Q: What does r2SCAN give for ScIn2 (Cmmm)?
A: The shear modulus is 40.8 GPa, the E is 102 GPa, the Poisson ratio is 0.25, the crystallographic density Dx is 6.73 g/cm³, the bulk modulus B is 68.5 GPa and the universal anisotropy is 0.07.

Q: What does PBEsol give for UNbC2 (R-3m)?
A: The shear modulus is 131 GPa and the E is 334 GPa.

Task: estimate the r2SCAN result for Sc6As3P2S (C2/m).
Answer: shear modulus 68.2 GPa, E 166 GPa, Poisson ratio 0.22, crystallographic density Dx 4.18 g/cm³, bulk modulus B 97.6 GPa and universal anisotropy 0.28

Q: What does r2SCAN give for Ba2YInTe5 (Cmc2_1)?
A: The shear modulus is 17 GPa and the E is 42 GPa.

Measurements on GdCl3·6H2O (P2/c) find a density of 2.477 g/cm³ (X-ray density).
Q: What does r²SCAN+rVV10 give for GdCl3·6H2O (P2/c)?
A: The shear modulus is 11.0 GPa, the E is 29.0 GPa, the Poisson ratio is 0.32, the crystallographic density Dx is 2.58 g/cm³, the bulk modulus B is 26.5 GPa and the universal anisotropy is 0.58.

Task: estimate the r2SCAN result for Na3BiO4 (P2/c).
Answer: shear modulus 45 GPa and E 111 GPa

Task: estimate the r2SCAN result for Nb4Fe3Ge (Im-3m).
Answer: shear modulus 31 GPa and E 88 GPa

As measured, SnS (Pnma) has a shear modulus of 23.1 GPa (at room temperature, from the speeds of sound, on a sintered polycrystal), a Young's modulus of 39.6 GPa (ultrasonic pulse echo), a Poisson's ratio of 0.251 (polycrystal, 97% dense, ultrasonic longitudinal and transverse speeds), a density of 5.08 g/cm³ (orthorhombic) and a bulk modulus of 38.68 GPa (polycrystal, 97% dense, ultrasonic speeds).
Task: estimate the r²SCAN+rVV10 result for herzenbergite (stannous sulfide).
Answer: shear modulus 21.9 GPa, E 53.6 GPa, Poisson ratio 0.23, crystallographic density Dx 5.10 g/cm³, bulk modulus B 30.6 GPa and universal anisotropy 1.8

Task: estimate the r²SCAN+rVV10 result for BaCeS3 (Pnma).
Answer: shear modulus 23.4 GPa, E 62.0 GPa, Poisson ratio 0.33, crystallographic density Dx 4.39 g/cm³, bulk modulus B 59.5 GPa and universal anisotropy 0.53

Task: estimate the r2SCAN result for Na2SnTeO6 (P2_1/c).
Answer: shear modulus 96.3 GPa, E 236 GPa, Poisson ratio 0.22, crystallographic density Dx 5.65 g/cm³, bulk modulus B 142 GPa and universal anisotropy 0.17

Q: What does r²SCAN+rVV10 give for Ba2IrAgN (P4/mmm)?
A: The shear modulus is 33.0 GPa, the E is 85.4 GPa, the Poisson ratio is 0.29, the crystallographic density Dx is 7.84 g/cm³, the bulk modulus B is 60.9 GPa and the universal anisotropy is 3.4.

Task: estimate the r2SCAN result for Sc6ZrN7 (I4/mmm).
Answer: shear modulus 172 GPa and E 410 GPa

Task: estimate the r²SCAN+rVV10 result for LaAgIn5 (P4/mmm).
Answer: shear modulus 25 GPa and E 67 GPa

Q: What does r2SCAN give for MgCo2In5 (P4_2/m)?
A: The shear modulus is 49.2 GPa, the E is 123 GPa, the Poisson ratio is 0.25, the crystallographic density Dx is 7.39 g/cm³, the bulk modulus B is 81.2 GPa and the universal anisotropy is 0.49.

Task: estimate the r²SCAN+rVV10 result for ZrP2Se6 (R3).
Answer: shear modulus 13 GPa and E 30 GPa

Task: estimate the r2SCAN result for Ba2La8Al2O2N3 (P4/mmm).
Answer: shear modulus 40 GPa and E 102 GPa

Experimentally, BeS (F-43m) has a bulk modulus of 105 GPa. Experimentally, BeS (ZnS type, F-43m) has a density of 2.36 g/cm³.
Q: What does r2SCAN give for beryllium monosulfide (P4_2/mnm)?
A: The shear modulus is 49.6 GPa, the E is 126 GPa, the Poisson ratio is 0.27, the crystallographic density Dx is 2.26 g/cm³, the bulk modulus B is 89.2 GPa and the universal anisotropy is 0.33.

Q: What does r²SCAN+U give for MgFe3O4 (Pmn2_1)?
A: The shear modulus is 29 GPa and the E is 83 GPa.

Task: estimate the r2SCAN result for BiCuZrS4 (Imma).
Answer: shear modulus 32.5 GPa, E 84.4 GPa, Poisson ratio 0.30, crystallographic density Dx 5.23 g/cm³, bulk modulus B 70.3 GPa and universal anisotropy 0.21

Q: What does r2SCAN give for La5Sn2O12 (C2/m)?
A: The shear modulus is 50.4 GPa, the E is 134 GPa, the Poisson ratio is 0.33, the crystallographic density Dx is 6.19 g/cm³, the bulk modulus B is 132 GPa and the universal anisotropy is 0.11.

Q: What does r2SCAN give for Tm3Fe2Ge3 (Cmcm)?
A: The shear modulus is 59 GPa.

Task: estimate the r2SCAN result for HfNi5 (F-43m).
Answer: shear modulus 101 GPa and E 260 GPa

Q: What does r2SCAN give for YSiBr5 (P21/m)?
A: The shear modulus is 3 GPa and the E is 8 GPa.

Task: estimate the r2SCAN result for Pd5Se8 (F-43m).
Answer: shear modulus 14.1 GPa, E 39.4 GPa, Poisson ratio 0.40, crystallographic density Dx 6.70 g/cm³, bulk modulus B 62.6 GPa and universal anisotropy 0.58